compound, space group, experimental value, method, bulk modulus [GPa]
La4AgIn, P21/m, -, r2SCAN meta-GGA, 40
Al₃Cu₂NiZr₃, "P6̄2m, #189", -, MACE-MPA-0 (machine-learned potential), 120
Sn₇Nb₁₀, "P3̄1m, #162", -, HSE06 hybrid DFT, 128
Al₈Fe₄Lu, "I4/mmm, #139", -, r2SCAN meta-GGA, 122
GaBaO₃, "Cmcm, #63", -, r2SCAN meta-GGA, 110
TiNbCo, Cmcm, -, r2SCAN meta-GGA, 164
Ga₃SiCN₃, "Pm, #6", -, r2SCAN meta-GGA, 205
ZnP₂S₆, "I4̄2d, #122", -, r2SCAN meta-GGA, 24
RuCoY, "Imma, #74", -, r2SCAN meta-GGA, 134
SnLuLa₂N, "P4/mmm, #123", -, PET-OMAD-S (machine-learned potential), 72
YRh2B, P6222, -, r2SCAN meta-GGA, 170
Sn₂Co₃Se₂, "R3̄m, #166", -, r2SCAN meta-GGA, 103
PbSnGe₄, "Imm2, #44", -, PET-OMAD-S (machine-learned potential), 49
TiB, Pnma, -, r2SCAN meta-GGA, 216
GaMnAu₄, "Cmmm, #65", -, MACE-MPA-0 (machine-learned potential), 121
NaSm3SiS7, P63, -, r2SCAN meta-GGA, 71
zinc telluride, "Cmcm, #63", ZnTe (F-43m): bulk modulus 50.9 GPa, r2SCAN+rVV10, 39
Rh₂FeCuO₅, "Cmc2₁, #36", -, r2SCAN+U, 153
Zn₄CuNi, "C2/m, #12", -, r2SCAN meta-GGA, 129
Au₂CuF₈, "P2₁/c, #14", -, r2SCAN meta-GGA, 30
InAu₂La, "Pmmn, #59", -, r2SCAN meta-GGA, 76
Ni₂PdMoGe₂, "P4mm, #99", -, MACE-MPA-0 (machine-learned potential), 166
Mn₃SnP₄O₁₆, "Pm, #6", -, r2SCAN+U, 45
Au₂Pd₉Sc, "P4/mmm, #123", -, r2SCAN meta-GGA, 171
ScSiTe₃, "R3̄, #148", -, r2SCAN+rVV10, 26
PtAl6Ge2, P-62m, -, GGA-PBEsol, 95
Ca2Pd2Al, C2/c, -, r2SCAN meta-GGA, 67
GaZn₂La₄, "R3̄m, #166", -, GGA-PBEsol, 43
Mn₉Zr₂Sc, "C2, #5", -, r2SCAN meta-GGA, 70
Ga₂Au, "Fm3̄m, #225", -, r2SCAN meta-GGA, 88
NbCu₃Se₃Te, "R3m, #160", -, GGA-PBEsol, 40
TiP2O7, P21/c, TiP2O7 (Pa-3): bulk modulus 42 GPa (high-pressure synchrotron X-ray powder diffraction), r2SCAN+rVV10, 34